We ran DFT-HSE06 on monoclinic HfO2 (+3% [010]/[001] shear strain) and found that its calculated smallest direct gap is 5.783 eV, its m_h* (harmonic average over directions) is 2.455 m₀, its strain energy per atom is 3.390 meV atom⁻¹ and its shear stress is 3.170 GPa. As measured, unstrained HfO2 (monoclinic, P21/c) has a smallest direct gap of 5.61 eV (powder, 300 K, diffuse reflectance).